Calculations on Tl2TaF7 (space group C2/c, no. 15) with r2SCAN yield a V/N of 17.0 Å³/atom.

In the lab, SnSe (Fm-3m) shows a volume of 27.27 Å³/atom (diffraction). Calculations on orthorhombic SnSe (space group Pnma, no. 62) with HSE06+D3 yield a V/N of 25.2 Å³/atom.

Calculations on Pt4Mg3In5 (space group P-43m, no. 215) with OFR2 yield a V/N of 20.9 Å³/atom.

With PBEsol, we obtain for Ag2ZnBr2I2 (space group P1) a V/N of 31.2 Å³/atom.

Calculations on Sc2CF2 (space group P-3m1, no. 164) with r2SCAN yield a V/N of 12.6 Å³/atom.

Measurements on CaTiSiO5 (C2/c) find a volume of 11.43 Å³/atom (diffraction). With revTPSS, we obtain for sphene (CaTiSiO5) (space group C2/c, no. 15) a V/N of 11.6 Å³/atom.

Calculations on Bi2Ge2Se5 (space group P-3m1, no. 164) with HSE06+D3 yield a V/N of 24.6 Å³/atom.

With PBEsol, we obtain for Sc5AgS8 (space group F-43m, no. 216) a V/N of 21.4 Å³/atom.